formula  symmetry  system  measured  method  remark  cell volume per atom [Å^3/atom]
orthorhombic Ag2BeSiO4  C2221, orthorhombic  -  -  r2SCAN  -  11.3
Rb6IBr2Cl3  C2/m  -  -  r2SCAN+rVV10  -  38.9
monoclinic NaO3  P21, monoclinic  pressurized to 5 GPa  NaO3 (Imm2) at ambient pressure: volume 13.33 Å³/atom (diffraction)  AM05  doubtful: the cell's symmetry or starting geometry may have kept it from a lower structure  11.7
tetragonal NbFeNiGa  I-4m2, tetragonal  -  -  r2SCAN  -  13.3
cubic CrFe4Rh  F-43m, cubic  -  -  r2SCAN  doubtful  13.0
tetragonal BaSrCa4P2Sb2  I4mm, tetragonal  -  -  r2SCAN  -  36.9
monoclinic Mo2SSe2Te  Pm, monoclinic  (001)-plane biaxial strain: -2%  -  r2SCAN+D3(BJ)  -  20.5
rhombohedral CdPbF6  R-3, rhombohedral  (0001)-plane biaxial strain: +3%  -  LDA  -  14.3
tetragonal La2YSi2  P4/mbm, tetragonal  -  -  r2SCAN  -  27.1
orthorhombic La2Ag3AuSi4  C222, orthorhombic  pressurized to 1.5 GPa  -  r2SCAN  -  19.4
cubic ScCuSb  F-43m, cubic  -  -  r2SCAN  -  19.8
tetragonal Zr4TiGa  P4/mmm, tetragonal  -  -  r2SCAN  -  20.9
TiW2Sb  P42/mmc  -  -  SevenNet-0 (machine-learned potential)  -  17.1
tetragonal Zr2Fe2Sn  P4/mbm, tetragonal  -  -  PBEsol  -  17.0
vacancy-ordered double perovskite Rb2TeBr6  -  -  -  r2SCAN  -  35.6
rhombohedral V3Fe5Zn2  R-3m, rhombohedral  -  -  r2SCAN  -  12.7
cubic LaO  I-43m, cubic  -  -  r2SCAN  -  26.1
monoclinic Cd2MnI5Cl  Cm, monoclinic  [100] axis strained uniaxially by +3%  -  LDA  -  30.3
Ca2Ga5Ge  Cmcm  -  -  r2SCAN  -  20.8
C8H12N4  P-1  at 0.5 GPa  C8H12N4 (P-1) at ambient pressure: volume 9.86 Å³/atom (183 K, diffraction)  PET-OMAD-S+D3(BJ) (machine-learned potential)  -  8.6
orthorhombic CaCuIn2  Cmcm, orthorhombic  -  volume 22.09 Å³/atom (diffraction)  LDA  -  20.7
monoclinic Ni2AgCu5  C2/m, monoclinic  [001] axis strained uniaxially by +2%  -  r2SCAN  -  12.0
cubic Al2RuCu  Fm-3m, cubic  -  -  PET-OMat-S (machine-learned potential)  -  13.4
hexagonal GdCuPb  P63/mmc, hexagonal  -  -  r2SCAN  -  23.0
tetragonal Rh2NiSn  I4/mmm, tetragonal  -  Rh2NiSn (Fm-3m): volume 14.44 Å³/atom (diffraction)  r2SCAN  -  14.5
hexagonal NaZn5  P6/mmm, hexagonal  -  -  r2SCAN  -  16.6
orthorhombic Ga2O3  Cmc21, orthorhombic  -  Ga2O3 (C2/m): volume 10.44 Å³/atom (273 K, diffraction)  r2SCAN  -  14.3
cubic Sr2FeOsO6  Fm-3m, cubic  -  -  r2SCAN+U  -  12.2
cubic TiV2Cr  Fm-3m, cubic  -  -  MS0  -  13.4
xenotime HoPO4  -  -  volume 11.86 Å³/atom (diffraction)  AM05  -  11.8
tetragonal ErFe2Si2  I4/mmm, tetragonal  -  -  MACE-MPA-0 (machine-learned potential)  -  14.8
rhombohedral Mg4Pd2AgAu  R-3m, rhombohedral  -  -  r2SCAN  -  16.7